First-principles data

Within r2SCAN, Mg5Pd2Zn (space group Pbam) is found to have a mean Bader basin volume (Mg) of 6.6 Å³, a mean Bader basin volume (Pd) of 37.3 Å³ and a mean Bader basin volume (Zn) of 31.1 Å³.

LiBO2 (space group I-42d) was studied in r2SCAN, where its bulk modulus equals 172 GPa.

K2TiWN4 (space group I-4) was studied in PBEsol0+SOC, where its lowest optical phonon at the zone centre (negative if imaginary) equals 79.15 cm⁻¹.

Ta3Mo2Rh (space group P4/mmm) was studied in r2SCAN, where its volume equals 16.4 Å³/atom.

Within r2SCAN, Sc4Mg3Hf (space group P4/mmm) is found to have a bulk modulus of 56 GPa.

A sulfur atom occupying a nitrogen lattice site in Y(CN2)F (space group P21/m) (2e site (0.56, 0.25, 0.78)) was studied in r²SCAN with HSE06 band edges, where its emission width at 300 K (hole capture at charge 0) equals 0.85 eV.

Within r²SCAN+rVV10, BaZn2Sb2 (space group Pnma) is found to have a shear modulus of 25.0 GPa, a Young's modulus of 63.9 GPa, a Poisson ratio of 0.28, a density of 6.21 g/cm³, a hydrostatic bulk modulus of 47.1 GPa and a universal anisotropy index of 0.19.

ScPtZn4 (space group P6/mmm) was studied in r2SCAN (remark: metallic, and in good metals electrons carry most of the heat), where its bulk over shear modulus equals 2.31, its longitudinal sound speed equals 4.53 km/s, its transverse sound speed equals 2.37 km/s, its mean sound speed equals 2.66 km/s, its Debye temperature equals 319 K and its minimum lattice thermal conductivity equals 0.84 W/(m K).

A sulfur antisite on the selenium site in Cu2Al2SeS3 (space group C2) (at the chemical potential limit most favorable to the defect) was studied in r²SCAN with HSE06 band edges, where its formation energy with Fermi level in mid gap equals 0.00 eV.

Within r2SCAN, TmPtGe2 (space group Immm) is found to have a permittivity at 633 nm (ε1) of 6.6 and a permittivity at 633 nm (ε2) of 20.

WFeB2 (space group Pnma) was studied in PET-OMat-S (machine-learned potential), where its elastic Debye temperature equals 620.9 K.

Electron transport in Mg6HfS8 (space group Fm-3m) was studied in r²SCAN + spin-orbit coupling, where its highest power factor over relaxation time (300 K) equals 26 ×10¹⁰ W/(m K² s), its highest power factor over relaxation time (600 K) equals 44 ×10¹⁰ W/(m K² s) and its highest power factor over relaxation time (900 K) equals 53 ×10¹⁰ W/(m K² s).

Within r²SCAN+rVV10, CeNCl (space group R-3m) is found to have an energy above hull of 61 meV/atom, a cohesive energy of 5.64 eV/atom and a density of 5.13 g/cm³.

Within PBEsol, europium iron garnet (Eu3Fe5O12) is found to have an isotropic shear modulus of 56.2 GPa, an isotropic Young's modulus of 149 GPa, an isotropic Poisson's ratio of 0.322, an elastic constant C11 of 212 GPa, an elastic constant C12 of 103 GPa and an elastic constant C13 of 103 GPa. In experiments on it, the shear modulus is 74.5 GPa (garnet, 298 K, Hill average of single-crystal stiffnesses), the Young's modulus is 192.6 GPa (garnet, 298 K, Hill average of single-crystal stiffnesses), the Poisson's ratio is 0.293 (garnet, 298 K, Hill average of single-crystal stiffnesses), the C11 is 251 GPa (garnet, single crystal, 300 K) and the C12 is 107 GPa (ultrasonic velocities).

Within r²SCAN+rVV10, La2YSe3 (space group Fddd) is found to have a mean Bader charge (La) of 1.48 e, a mean Bader charge (Y) of 1.76 e and a mean Bader charge (Se) of -1.57 e.

Within r2SCAN, Pd3AgCu2 (space group P-3m1) (+2.4% shear strain between [11-20] and [0001]) is found to have a lowest optical phonon at the zone centre (negative if imaginary) of 45.72 cm⁻¹.

Within r2SCAN, a defect pair of a strontium atom occupying a hafnium lattice site and a magnesium atom occupying a hafnium lattice site in o-HfO2 (space group Pca21) (remark: the host may rearrange around Mg_Hf–Sr_Hf(0); the host may rearrange around Mg_Hf(0)) is found to have a binding energy (positive if they attract) (Mg_Hf(0) + Sr_Hf(0) → Mg_Hf–Sr_Hf(0)) of 1.86 eV.

Within HSE06, CuAu-ordered CuInSe2 is found to have an electronic permittivity of 8.31, a refractive index of 2.88, a birefringence of 0.082, a reflectance below the gap of 0.235 and an electronic polarisability of 16.4 Å³ per formula unit. Experiment gives CuInSe2 (I-42d) an electronic permittivity of 8.1 (high frequency). Experiment gives CuInSe2 (chalcopyrite, I-42d) a refractive index of 2.7 (at 1400 nm, 300 K).

Within r2SCAN, BaPtZnIn2 (space group P4/nmm) is found to have a nearest neighbours (Pt–In) of 2.72 Å, a nearest neighbours (Zn–In) of 2.79 Å and a nearest neighbours (Ba–In) of 3.59 Å.

Within G0W0 with spin-orbit coupling, Sr2Ta2O7 (space group C2/m) is found to have a calculated band gap of 6.80 eV. Measurements on Sr2Ta2O7 (Cmcm) find a band gap of 4.6 eV (powder).

Within r²SCAN+rVV10, GaAlSb2 (space group R3m) (at 300 K) is found to have a frequency below which heat is carried (50%) of 38 cm-1 and a frequency below which heat is carried (90%) of 84 cm-1.

Within r2SCAN, Li8Hg2In (space group R-3m) is found to have an electrons per atom (filled shells, Hg 5d) of 10, a band centre from the Fermi level (filled shells, Hg 5d) of -7.52 eV, an electrons per atom (filled shells, In 5s) of 1.5, a band centre from the Fermi level (filled shells, In 5s) of -5.25 eV, an electrons per atom (filled shells, In 5p) of 3.2 and a band centre from the Fermi level (filled shells, In 5p) of -1.21 eV.

K3Ag3P2 (space group R-3m) was studied in r²SCAN+rVV10, where its distance to the next valence band equals 0.00 eV.

NiRh4Zn2Sn (space group P4/mmm) was studied in r²SCAN + spin-orbit coupling, where its orbital moments (spins along c, Ni) equals 0.100 μB and its orbital moments (spins along a, Ni) equals 0.096 μB.